Calculated properties

Q: What does r²SCAN give for LaScGe (P4/nmm, #129)?
A: The net spin moment is 0.6 μ_B/atom.

Q: What does GGA-PBEsol give for tetragonal SiS2 (+0.8% (001) biaxial strain)?
A: The softest optical mode frequency at q = 0 (negative if unstable) is 114.3 cm^-1, the average κL at 300 K is 10.87 W/(m K), the κL perpendicular to c at 300 K is 10.05 W/(m K), the κL along the c axis at 300 K is 12.52 W/(m K) and the mean phonon thermal conductivity κph at 300 K, excluding phonon-isotope scattering is 11.04 W/(m K).

Task: estimate the r²SCAN result for ordered Ta0.5Nb0.5W (P4/mmm, #123).
Answer: bulk modulus B0 250 GPa

Task: estimate the r²SCAN result for ScIrGa2 (Cmcm, #63) (P = 3 GPa) (remark: without LO-TO splitting).
Answer: highest phonon wavenumber at q = 0 (without LO–TO splitting) 242 cm^-1

Task: estimate the GGA-PBEsol result for TiMoRu3Ni3 (P4mm, #99).
Answer: ΔEf -0.2 eV/atom

Task: estimate the r²SCAN+SOC result for Ag2CdSnTe3S (Cm, #8) (remark: The undoped crystal's own electrons and holes change the coefficient by 10 μV/K or more up to 10¹⁸ per cm³ at 300 K, up to 10¹⁹ at 600 K and up to 10²⁰ at 900 K, and the second set's often at heavier doping and lower temperature too. Those values, of which some even have their sign reversed, hang on the gap, and on giving electrons and holes the same relaxation time. r2SCAN usually makes a gap too narrow. HSE06 gives these bands a gap of 0.57 eV).
Answer: intrinsic carrier concentration ni at T = 300 K 7.4e+16 per cm³, intrinsic carrier concentration ni at T = 600 K 1.6e+18 per cm³ and intrinsic carrier concentration ni at T = 900 K 7.9e+18 per cm³

Q: What does r²SCAN give for Li2SnTeO6 (Pnn2, #34)?
A: The V/N is 11 Å³/atom.
Experiment gives Li2SnTeO6 (Pnn2) a volume of 10.89 Å³/atom (diffraction).

Q: What does r²SCAN give for Ca6PdPt2 (Immm)?
A: The ε′(633 nm) is -11 and the imaginary permittivity ε″ at 633 nm is 16.

Q: What does GGA-PBEsol give for CdZnSSe (P63mc, #186)?
A: The photon energy at which the absorption coefficient reaches 10 μm⁻¹ is 2.735 eV, the spectral reflectance at 589 nm is 23.32 %, the refractive index at 589 nm is 2.837, the imaginary part of the refractive index at 589 nm is 0.276, the refractive index at 193 nm is 2.114 and the imaginary part of the refractive index at 193 nm is 1.786.

Q: What does r²SCAN give for La2Rh4Ge3Sb (P-4m2, #115)?
A: The calculated E_gap is 0.0 eV.

Task: estimate the r²SCAN+rVV10 result for Mn2HfSe6 (C2/m, #12).
Answer: Mn root mean square displacement (1D RMSD) at 298 K 0.095 Å, Hf root mean square displacement (1D RMSD) at 298 K 0.103 Å and Se root mean square displacement (1D RMSD) at 298 K 0.098 Å

Task: estimate the r²SCAN result for Pd5PtZn6 (Immm, #71).
Answer: ε″ (interband, 0.5 eV) 58, ε″ (interband, 0.75 eV) 21, ε″ (interband, 1 eV) 13, ε″ (interband, 1.25 eV) 9.8, ε″ (interband, 1.5 eV) 8.8 and ε″ (interband, 2 eV) 8.6

Q: What does HSE give for TlPr(SO4)2 (R-3, #148) (remark: 4f levels left out)?
A: The calculated E_gap is 6.6 eV.

Task: estimate the r²SCAN result for CaRh5As2 (Immm, #71).
Answer: ε″ (interband, 3 eV) 12 and ε″ (interband, 5 eV) 5.8

Task: estimate the r²SCAN result for a Se atom occupying a Si lattice site (site 2 of 2) in pseudowollastonite-type SrSiO3 (sublattice concentration 1/6).
Answer: substitution energy E_sub 8.5 eV

Q: What does r²SCAN with HSE06 band edges give for a Mg atom occupying a Dy lattice site in RbDyO2 (R-3m, #166)?
A: The number of unpaired spins in the +1 charge state (4f electrons not counted) is 0.00, the number of unpaired spins in the 0 charge state (4f electrons not counted) is 1 and the number of unpaired spins in the -1 charge state (4f electrons not counted) is 0.00.